Simulation summary

Within DFT (PBEsol), TaVN2 (P-6m2) (remark: without LO-TO splitting) is found to have a highest optical phonon frequency at Γ of 652 cm^-1.
c-BP ((001) in-plane biaxial strain of +1.5%) was studied in DFT (PBEsol) (remark: without LO-TO splitting), where its highest optical phonon frequency at Γ equals 794 cm^-1. When unstrained BP (zinc blende, F-43m) is measured, the highest zone-centre phonon is 794 cm⁻¹ (300 K, Raman scattering).
Within DFT (PBE), AlB2N2P (I-4m2) (remark: without LO-TO splitting) is found to have a highest optical phonon frequency at Γ of 925 cm^-1.
Within DFT (PBEsol), SiGe (R-3m) (remark: without LO-TO splitting) is found to have a highest optical phonon frequency at Γ of 481 cm^-1. Measurements on Si0.5Ge0.5 (diamond-type random alloy, Fd-3m) find a highest zone-centre phonon of 490 cm⁻¹ (film, 300 K, Raman scattering).